DFT results

Measurements on O3SrV (Pm-3m) find a Sommerfeld coefficient of 8.2 mJ/(mol K²) (from about 0.5 to 20 K, by heat-pulse calorimetry, on a polycrystal). At the PBEsol+DMFT at 600 K level, perovskite O3SrV (double counting: following, kelvin: 600) shows a relative DMFT spectral weight of the magnetic ions at the poorer gap edge (taken as 0 for no gap or a gap set by a wide band) of 0.0 % and an electronic heat capacity coefficient by DMFT of 7.5 mJ/(mol K²).